DFT results

- fcc K: AM05 bulk modulus 3 GPa; vs observed: K (Im-3m): bulk modulus 3.2 GPa (300 K)
- CdI2-type PdTe2, +1% uniaxial strain along [1-100]: MACE-MPA-0 (machine-learned potential) volume 25 Å³ per atom; vs observed: unstrained PdTe2 (P-3m1): volume 23.90 Å³/atom (113 K, diffraction)
- cesium lutetium sulfide (CsLuS2) (space group R-3m): r²SCAN density 5.55 g/cm³, energy above competing phases -65 meV/atom, cohesive energy 4.81 eV/atom
- KAgBi2O4 (space group P-1): r²SCAN magnetic moment 0.0 μB per atom
- Pb2NbS2 (space group R3m): r2SCAN+rVV10 width of the hyperbolic range of photon energy 0.00 eV, chroma C* 2, lightness L* 75, redness a* 0.00, yellowness b* -2, least plasma energy over polarisations 2.74 eV
- A15 V3Ge (space group Pm-3n): PBEsol bulk modulus 202 GPa; vs observed: bulk modulus 176.7 GPa (A15, 4 K, adiabatic)
- strontium in GaN: VASP (PBE) level above the valence edge 0.6567 eV, barrier to hole capture 0.122 eV, DLTS peak temperature 305 K, radiative electron capture coefficient 0.532 10⁻¹³ cm³/s
- K2MnF4 (space group I4/mmm), double counting: following, kelvin: 600: PBEsol+DMFT at 600 K magnetic ions' share of the states at the poorer edge of the gap by DMFT, taken as 0 if there is no gap or a wide band sets it 0.0 %
- titanium tungsten phosphide (TiW3P4) (space group Pm): r²SCAN density 10.17 g/cm³, energy above competing phases 35 meV/atom, cohesive energy 5.88 eV/atom, states at Fermi level 0.51 per eV per atom
- scandium aluminum oxide (Sc3AlO6) (space group Cmc21): PBE density 3.85 g/cm³, energy above competing phases 74 meV/atom, cohesive energy 6.78 eV/atom
- yttrium magnesium hydride (Y2MgH8) (space group I4/mmm): r2SCAN+rVV10 formation energy -0.5 eV per atom
- AuPO4 (space group Ibam): vdW-DF3-opt2 volume 13 Å³ per atom